r2SCAN+rVV10 run on Cs4ZrO4 in P21/c finished: root mean square displacement (RMSD) of Cs along the crystallographic a axis at 298 K = 0.148 angstrom, rms displacement of Cs along the b axis at 298 K = 0.160 angstrom, rms thermal displacement of Cs atoms parallel to c at 298 K = 0.146 angstrom, root mean square displacement (RMSD) of Zr along the crystallographic a axis at 298 K = 0.113 angstrom, rms displacement of Zr along the b axis at 298 K = 0.126 angstrom, rms thermal displacement of Zr atoms parallel to c at 298 K = 0.114 angstrom
MACE-MPA-0 (machine-learned potential) run on HfFeIrGa in F4̄3m, No. 216 finished: cell volume per atom = 14.9 Å3/atom
DFT (r2SCAN) run on CdZn₄S₅ in P3m1, No. 156, electron self-trapping (remark: no self-trapped carrier was found) finished: self-trapping energy EST = 0.00 eV
hybrid DFT (HSE06) run on BaHf(BO3)2 in R-3c, Si on B's site finished: ε(+1/0) − Ev = 3.79 eV, donor ionization energy (+1/0) = 2.81 eV, acceptor ionization energy (0/-1) = 4.19 eV, Ec − ε(0/-1) = 2.41 eV
r2SCAN+D3(BJ) run on NbHgI₄ in C2/m, No. 12 finished: lowest zone-centre optic mode frequency (negative when imaginary) = 27.00 1/cm
r2SCAN+rVV10 with HSE06 band edges run on 2H-tungsten diselenide in P6₃/mmc, No. 194, F at the Se position (F_Se), growth conditions most conducive to defect formation finished: defect formation energy at mid-gap = 1.96 eV
r2SCAN+rVV10 run on WAlO4 in Cmmm, (010) surface, 10.0 Å film finished: electronic density of states near the Fermi level (within about 0.2 eV) = 0.316 states/eV per atom
DFT (r2SCAN) run on MgThUO₆ in P3̄1c, No. 163 finished: E_f = -3.46 eV/atom
DFT (r2SCAN) run on Mg₂NiIr in P4/mmm, No. 123 finished: E_f = -0.25 eV/atom
DFT (r2SCAN) run on K2CuPdF6 in I4/mmm finished: in-plane (ab) hole effective mass = 3.2 m_e, effective hole mass along the crystallographic c axis = 0.56 m_e
r2SCAN with HSE06 band edges run on β-gallium(III) oxide in C2/m, No. 12, Ge at the Ga position (Ge_Ga), Wyckoff position 4i (0.09, 0, 0.29) (remark: further charges may be stable) finished: donor ionization energy (+1/0) = 0.03 eV; vs experiment: Ga2O3 (β, C2/m): defect level below the conduction band 30 meV, or 0.03 eV (for Ge, donor, low donor concentration limit, approximate, temperature-dependent Hall effect)
PET-OMat-S (machine-learned potential) run on ZrTi₃Sb₂P₂ in P3m1, No. 156 finished: lowest zone-centre optic mode frequency (negative when imaginary) = 91.35 1/cm
MACE-MPA-0 (machine-learned potential) run on GaAlN2 in Pmc21, -1% biaxial strain in the (001) plane finished: cell volume per atom = 11.0 Å3/atom
DFT (r2SCAN) run on C15 ZrFe2 in Fd-3m finished: ωp = 3.82 eV, Fermi velocity vF (rms) = 3.65 ×10⁵ m/s, electrical resistivity times electron MFP = 13.2 ×10⁻¹⁶ Ω m², transport spin polarisation = 17 %
DFT (r2SCAN) run on BaAu₅In₂ in Pnma, No. 62 finished: avg. Bader vol. (Ba) = 26.5 Å^3, avg. Bader vol. (Au) = 24.1 Å^3, avg. Bader vol. (In) = 18.1 Å^3
r2SCAN+rVV10 run on cadmium telluride in Pbca, No. 61, (210) slab finished: γ_surf = 0.33 J/m²
r2SCAN+U run on Ac3FeO6 in Cmc21 finished: Vzz at the Fe nucleus = -4.02 ×10²¹ V/m², η of the EFG at Fe = 0.57
DFT (r2SCAN) run on Ag₃CrO₄F in P4̄3m, No. 215 finished: stiffness coefficient c11 = 82.5 GPa, stiffness coefficient c12 = 73.6 GPa, stiffness coefficient c44 = 7.7 GPa
DFT (PBEsol) run on C16 Zr₂Ni finished: cell volume per atom = 17.7 Å3/atom; vs experiment: volume 18.47 Å³/atom (diffraction)
DFT (r2SCAN) run on Ni₂GaSe₃ in Cc, No. 9 finished: avg. Bader vol. (Ni) = 14.4 Å^3, avg. Bader vol. (Ga) = 14.8 Å^3, avg. Bader vol. (Se) = 27.1 Å^3
r2SCAN+rVV10 run on MnSn₃Te₄ in Cmmm, No. 65 finished: avg. Bader vol. (Mn) = 15.4 Å^3, avg. Bader vol. (Sn) = 25.2 Å^3, avg. Bader vol. (Te) = 36.9 Å^3
DFT (r2SCAN) run on SrCaPd2P2 in P-3m1 finished: imaginary part of the dielectric constant due to interband transitions at 0.5 eV = 0.47, imaginary part of the dielectric constant due to interband transitions at 0.75 eV = 5.9, imaginary part of the dielectric constant due to interband transitions at 1 eV = 21, imaginary part of the dielectric constant due to interband transitions at 1.25 eV = 5.4, imaginary part of the dielectric constant due to interband transitions at 1.5 eV = 2.9, imaginary part of the dielectric constant due to interband transitions at 2 eV = 11
DFT (r2SCAN) run on Nb₄Ni in Fmmm, No. 69, under an applied pressure of 12 GPa finished: lowest zone-centre optic mode frequency (negative when imaginary) = 81.47 1/cm
r2SCAN with HSE06 band edges run on BaCl₂·H₂O in Pnma, No. 62, Cl vacancy (V_Cl), 4c site (0.4, 0.25, 0.38), most favorable growth conditions for this defect finished: defect formation energy at mid-gap = 1.19 eV
DFT (r2SCAN) run on La₃Zn₉Al₂ in Immm, No. 71 finished: g(EF) = 0.51 per eV per atom
DFT (r2SCAN) run on Ba₂H₂O₂ClBr in P3m1, No. 156 finished: density = 3.840 g/cc, average nearest-neighbor distance = 1.912 angstrom, length of lattice vector a = 4.464 angstrom, c = 10.62 angstrom, avg. NN distance at the Ba site (3 neighbors) = 2.662 angstrom
HSE06+BSE run on Lu2Si2O7 in C2/m, -3% biaxial strain in the (100) plane (remark: doubtful) finished: binding energy E_bind of the lowest momentum-direct exciton = 1.011 eV, excitation energy of the lowest-lying bright excitonic state = 5.404 eV, RI at 589 nm (incl. excitons) = 1.859; vs experiment: Lu2Si2O7 (C2/m): refractive index 1.74 (Ce-doped)
HSE06+D3 run on In₃AlAs₄ in P4̄3m, No. 215 finished: calculated bandgap = 1.23 eV
MACE-MPA-0 (machine-learned potential) run on Mg₄IrAuIn₂ in P6̄m2, No. 187 finished: Hill shear modulus = 23.44 GPa, E_Hill = 63.34 GPa, single-crystal elastic constant C11 = 110.2 GPa, single-crystal elastic constant C12 = 85.96 GPa, single-crystal elastic constant C13 = 27.23 GPa, single-crystal elastic constant C33 = 139.9 GPa
DFT (PBEsol) run on Zr2PdZn in P4/mmm finished: lowest zone-centre optic mode frequency (negative when imaginary) = 86.78 1/cm
DFT (r2SCAN) run on Li₁₀Mg₄O₉ in P4₂/nmc, No. 137 finished: shortest Li–O bond length = 1.90 angstrom, shortest Mg–O bond length = 1.95 angstrom
r2SCAN with HSE06 band edges run on Ca₃BN₃ in P4/mmm, No. 123, N vacancy (V_N), Wyckoff 1c, x = 0.5, y = 0.5, z = 0 (remark: further charges may be stable) finished: 300 K emission peak width (FWHM) for capture of a VBM hole by the +1 charge state = 0.40 eV